Pr3WO6Cl3 in P63/m
functional: r2SCAN
dNN(W–O): 1.93 Å
dNN(Pr–O): 2.42 Å
dNN(Pr–Cl): 2.95 Å

zirconium(IV) nitride (Zr3N4) in Fd-3m, hole-type charge carriers
functional: r2SCAN + SOC
remark: The undoped crystal's own electrons and holes change the coefficient by 10 μV/K or more up to 10¹⁸ per cm³ at 900 K, and the second set's often at heavier doping and lower temperature too. Those values hang on the gap, and on giving electrons and holes the same relaxation time. r2SCAN usually makes a gap too narrow. HSE06 gives these bands a gap of 1.59 eV
peak τ-scaled power factor σS²/τ at 300 K: 26 ×10¹⁰ W/(m K² s)
peak τ-scaled power factor σS²/τ at 600 K: 75 ×10¹⁰ W/(m K² s)
peak τ-scaled power factor σS²/τ at 900 K: 100 ×10¹⁰ W/(m K² s)

Cu2VO3(AsO4) in Cm
functional: r2SCAN and HSE06
frequency of the highest polar LO mode: 1019 cm-1

HfCrSi in Pnma
functional: r2SCAN
root-mean-square displacement of Hf along one axis at 0 K: 0.029 Å
root-mean-square displacement of Cr along one axis at 0 K: 0.042 Å
root-mean-square displacement of Si along one axis at 0 K: 0.045 Å

InSnO2F in P4mm
functional: HSE06
calculated minimum vertical gap between the valence and conduction bands: 3.27 eV
calculated fundamental gap including spin–orbit effects: 2.56 eV
calculated smallest direct gap including spin–orbit coupling (SOC): 3.26 eV

AgBiSTe in R3m, same cell size and shape as NaBiSTe
functional: r2SCAN
calculated direct band gap: 1.190 eV

AgNi6S8 in R-3
functional: r2SCAN
calculated band gap: 0.00 eV

BaCrF5 in P212121
functional: r2SCAN+U
magnetic moment: 0.00 μB per atom

Al2(SeO4)3 in R-3
functional: r2SCAN
average Al Bader charge: 2.63 e
average Se Bader charge: 3.12 e
average O Bader charge: -1.22 e

Pd3AuSn in Cmcm
functional: r2SCAN
Pd 4d projected DOS at the Fermi level (states/eV per Pd atom): 0.30
Au 5d projected DOS at the Fermi level (states/eV per Au atom): 0.098
Sn 5s projected DOS at the Fermi level (states/eV per Sn atom): 0.088
Sn 5p projected DOS at the Fermi level (states/eV per Sn atom): 0.38

AgCuCdSiS4 in I-4, fluorine dopant on a sulfur site (F_{S}), growth conditions giving the lowest defect formation energy
functional: r2SCAN with HSE06 band edges
formation energy at the VBM for charge state +1: 0.27 eV
formation energy at the VBM for charge state 0: 2.05 eV
formation energy at the VBM for charge state -1: 3.99 eV
formation energy at the VBM for charge state -2: 6.71 eV

Cr5Al2C3 in R-3m
functional: r2SCAN
atomic volume: 10.8 A^3/atom

silver hexafluoroarsenate (AgAsF6) in R-3
functional: r2SCAN
Vzz(Ag): -0.111 ×10²¹ V/m²
ηQ(Ag): 0.00
Vzz(As): -0.161 ×10²¹ V/m²
ηQ(As): 0.00
As quadrupolar coupling magnitude: 1.21 MHz
highest zero-field quadrupole resonance frequency of the As nuclei: 0.605 MHz

GdCo2B2C in I4/mmm
functional: r2SCAN
Vzz(Gd): 13.9 ×10²¹ V/m²
ηQ(Gd): 0.00
Gd quadrupolar coupling magnitude: 427 MHz
highest zero-field quadrupole resonance frequency of the Gd nuclei: 214 MHz
Vzz(Co): 5.05 ×10²¹ V/m²
ηQ(Co): 0.05

Nb4Co3 in P6/mmm
functional: HSE06
N(E) within ~0.2 eV of EF: 0.604 states/eV per atom
Voigt–Reuss–Hill shear modulus: 121.5 GPa
E_VRH: 309.7 GPa
elastic modulus C11: 423.4 GPa
elastic modulus C12: 122.4 GPa
elastic modulus C13: 127.7 GPa

Ca4Al2Si2O11 in C2, (31-1) surface plane, terminated by half a layer of O over 2 O and, on the other side, terminated by half a layer of O over CaO2
functional: r2SCAN
γ_avg: 1.20 J/m2
isotropic part of the mean tensile surface stress: 2.0 N/m

ZrSn2S4Se2 in P3m1, at 4 GPa
functional: PET-OMat-S+D3(BJ) (machine-learned potential)
lowest q = 0 optical phonon frequency ν_opt (minus sign if imaginary): 36.52 cm-1

Na2LaBiSeS3 in Pm
functional: PBEsol
mean high-frequency relative permittivity: 6.926
orientationally averaged refractive index in the long-wavelength limit: 2.632

NiPtF6 in P-31c
functional: r2SCAN+U shifted to the HSE06 gap
static refractive index n(0): 1.76
high-frequency dielectric constant: 3.10
index of refraction at 589 nm: 1.79
zero-frequency electronic birefringence Δn(0): 0.021
birefringence Δn at 589 nm: 0.024
νd: 32

TlIn2CrCl6 in P21/c
functional: r2SCAN+U+rVV10
spin splitting between the valence band edges: 0.14 eV
absolute difference between majority- and minority-spin CBM energies: 1.03 eV

sinoite (disilicon dinitride oxide), hydrogen–nitrogen complex (H_{i}–N_{O})
functional: HSE06
binding energy (Fermi level at the valence band maximum, energy released on pairing): 0.50 eV
binding energy (Fermi level in the middle of the gap, energy released on pairing): 2.89 eV
binding energy (Fermi level at the conduction band minimum, energy released on pairing): -0.52 eV
binding energy (neutral pair from neutral constituents, energy released on pairing): 5.18 eV

Ca2Ir4CuGe3 in P-4m2
functional: r2SCAN
Vzz(Ca): 0.88 ×10²¹ V/m²
ηQ(Ca): 0.38
Ca quadrupolar coupling magnitude: 0.871 MHz
highest zero-field quadrupole resonance frequency of the Ca nuclei: 0.184 MHz
Vzz(Cu): -1.85 ×10²¹ V/m²
ηQ(Cu): 0.00

Y4CTe3 in Cmmm
functional: r2SCAN+rVV10
remark: metallic, and in good metals electrons carry most of the heat
Pugh's ductility index (B/G): 1.63
longitudinal elastic wave velocity (vl): 4.72 km/s
transverse speed of sound: 2.75 km/s
mean acoustic wave velocity: 3.05 km/s
Debye temperature θD: 306 K
minimal lattice thermal conductivity (k_min): 0.65 W m-1 K-1

Ba3MgO in Pm-3m, +1% isotropic strain within the (001) plane
functional: optB88-vdW
calculated band gap: 0.00 eV

half-Heusler yttrium platinum antimonide
functional: LDA (VWN)
remark: doubtful: the gap is so narrow that the bands may be crossed or inverted
calculated band gap: 0.05 eV
experimental value: band gap 0.16 eV (high-temperature resistivity)

trirutile-type nickel tantalate, (001) surface plane, 18.0-Å-thick slab
functional: PBEsol
valence band maximum below the vacuum level: 6.20 eV

CsAgPdF6 in P312
functional: r2SCAN shifted to the HSE06 gap
lowest photon energy with direct absorption coefficient α_dir ≥ 1 μm⁻¹: 3.01 eV
calculated optical absorption onset relative to Eg: 0.03 eV
lowest photon energy with direct absorption coefficient α_dir ≥ 10 μm⁻¹: 3.04 eV
direct contribution to the absorption coefficient at 589 nm: 0.00 per μm
ideal solar cell efficiency η (thickness L = 0.5 μm, direct absorption): 2.8 %

Mg3Cu2Cd2P4 in P-3m1
functional: r2SCAN
atomic volume: 17.6 A^3/atom

K2PbSnS4 in Pmn21
functional: r2SCAN+rVV10
atomic volume: 32.4 A^3/atom

ThCu4Zn in P63mc
functional: r2SCAN
enthalpy of formation: -0.16 eV/atom

hafnium diarsenide (HfAs2) in I4/mcm
functional: r2SCAN
atomic volume: 19.4 A^3/atom

indium phosphate (InPO4) in P6222
functional: PBEsol
lowest q = 0 optical phonon frequency ν_opt (minus sign if imaginary): -99.56 cm-1
mean high-frequency relative permittivity: 2.461
orientationally averaged refractive index in the long-wavelength limit: 1.569
double refraction (ne − no): 0.029
experimental value: InPO4 (orthorhombic, Cmcm): refractive index 1.623 (greatest principal value)